First-principles data

Pd2In (Pnma), substitutional nickel on the palladium site (Ni_Pd) (site 1 of 2), 1 in 16; HSE06 hybrid DFT; substitution energy E_sub: 1.16 eV
Rb2AgInCl6 double perovskite; r2SCAN+rVV10; distance to the convex hull: 1 meV per atom; cohesive energy: 3.23 eV atom⁻¹; D_calc: 3.65 g/cc
Pt2InSn (Pmmn); r2SCAN meta-GGA; Sn 5s PDOS per atom integrated over occupied states: 1.5; barycentre of the filled part of the Sn 5s band referenced to the Fermi energy: -7.69 eV; Sn 5p PDOS per atom integrated over occupied states: 2.4; barycentre of the filled part of the Sn 5p band referenced to the Fermi energy: -3.92 eV
galena (PbS) (Fm-3m); r2SCAN+rVV10; volume per atom: 26.2 Å^3/atom; vs lab value: volume 25.98 Å³/atom (200 K, diffraction)
fergusonite LuNbO4 (C2/c), Lu vacancy; r2SCAN with HSE06 band edges (remark: further charges may be stable); zero-phonon line for electron capture in charge state 0: 3.93 eV; Franck-Condon shift dFC for capture of an electron by a center of charge 0: 1.52 eV; average phonon energy ⟨ħω⟩ for electron trapping at a defect of charge 0: 69 meV; HR factor S, lower limit (e⁻ capture, charge state 0): 22.0; classical energy barrier to non-radiative electron capture by the defect in charge state 0: 0.96 eV; luminescence peak if a centre of charge 0 captures an electron radiatively: 2.41 eV
SrBi2Cu2O4Se2 (I4/mmm); r2SCAN+rVV10; volume per atom: 17.9 Å^3/atom
SrCuScSe2S (Cmcm), substitutional zirconium on the scandium site (Zr_Sc), in the growth that favours it most; r2SCAN with HSE06 band edges (remark: further charges may be stable); formation energy ΔEf with the Fermi level at the center of the bandgap: 0.01 eV
namansilite (NaMnSi2O6), no spin; BLYP (remark: doubtful: it includes the strain energy of another functional's geometry); total energy relative to the ferromagnetically initialized calculation: 1656 meV per Mn atom
Mo2Ga2C (P63/mmc), Ir substituting for Mo, 1 in 16; r2SCAN+SOC; DOS within ~0.4 eV of EF: 0.390 states/eV per atom
Sr2ZnGe2O7 (P-421m), electron carriers; HSE06 + spin-orbit coupling; Seebeck coefficient at 900 K and a carrier concentration of 1e+18 cm⁻³: -520 μV K⁻¹; Seebeck coefficient at 900 K and a carrier concentration of 1e+19 cm⁻³: -324 μV K⁻¹; Seebeck coefficient at 900 K and a carrier concentration of 1e+20 cm⁻³: -146 μV K⁻¹
Sc2Ir3Al9 (Cmcm); r2SCAN meta-GGA; R at λ = 450 nm: 47 %; R at λ = 550 nm: 49 %; R at λ = 633 nm: 49 %; R at λ = 650 nm: 48 %
Mn17Si2C4 (P21/m); r2SCAN meta-GGA; (ρλ)_max (worst transport axis): 86.2 ×10⁻¹⁶ Ω m²
SnSiTe2 (Pm); r2SCAN+rVV10; volume per atom: 29.5 Å^3/atom
Rh2Te (I4/mmm), spin-orbit: if heavy; Eliashberg theory (on r2SCAN's linear response, with PBEsol's spin-orbit correction); isotropic Eliashberg Tc: 0.1 K; superconducting transition temperature from anisotropic Eliashberg theory in r2SCAN, including any correction for spin-orbit coupling: 2.0 K; electron-phonon interaction constant λ: 0.39; logarithmic average phonon frequency ω_log in r2SCAN, including any spin-orbit correction: 9.2 meV; γ (r2SCAN, with SOC correction if any): 4.45 mJ/(mol K²); intrinsic London penetration depth from r²SCAN, with any correction for spin-orbit coupling: 50 nm; vs lab value: Rh2Te (phase not stated): superconducting temperature 0.49 K
scheelite-structured SrMoO4(001)/Ir(111) interface; r2SCAN+rVV10; equilibrium interfacial distance d0: 2.22 Å
Ag2HgGeTe2S2 (C2), Ag vacancy; r2SCAN+rVV10 with HSE06 band edges; transition level ε(0/-) measured from the VBM: 0.04 eV; transition level ε(0/-) measured down from the CBM: 0.82 eV